Simulation summary

In experiments on MnSe2 (P-3m1), the saturation moment per atom is 1.3 μB (monolayer, film, approximate, MBE-grown on GaSe-seeded GaAs). rhombohedral manganese diselenide [R-3m] was studied in r²SCAN+rVV10, where its magnetization equals 0.54 T and its DOS spin polarization at EF equals 92 %.

Within r²SCAN+rVV10, rhombohedral EuSn2I6 [R-3m] is found to have a magnetization of 0.22 T.

Within r²SCAN+rVV10, monoclinic SrCe5P6 [C2/m] is found to have a magnetization of 0.15 T and a DOS spin polarization at EF of 95 %.

NH4CuPO4·H2O [Pmn21] was studied in r²SCAN+rVV10, where its magnetization equals 0.10 T.

Within DFT (r2SCAN), cubic YCu6O8Br [Fm-3m] is found to have a magnetization of 0.12 T and a DOS spin polarization at EF of 94 %.

Mg2Ta2FeCoIr2 [P-4m2] was studied in DFT (r2SCAN), where its magnetization equals 0.004 T and its DOS spin polarization at EF equals 23 %.

Within DFT (r2SCAN), monoclinic TiVW4 [C2/m] is found to have a magnetization of 0.077 T and a DOS spin polarization at EF of -21 %.

Within DFT (r2SCAN), hexagonal Sc4InAl [P-6m2] is found to have a magnetization of 0.15 T and a DOS spin polarization at EF of 71 %.

Measurements on MnFe4B2P (alloy, tetragonal Cr5B3 type, I4/mcm) find a saturation moment per atom of 0.9387 μB (5 K, SQUID magnetometry). Within DFT (r2SCAN), tetragonal MnFe4B2P [I4/mcm] is found to have a magnetization of 1.67 T and a DOS spin polarization at EF of -23 %.

cubic Rb2LiAmBr6 [Fm-3m] was studied in r²SCAN+rVV10, where its magnetization equals 0.21 T.

rhombohedral Zr3WFe8 [R3m] was studied in DFT (r2SCAN), where its magnetization equals 1.12 T and its DOS spin polarization at EF equals 10 %.

Within DFT (r2SCAN), orthorhombic BiAmRu2O7 [Imma] is found to have a magnetization of 0.50 T and a DOS spin polarization at EF of 29 %.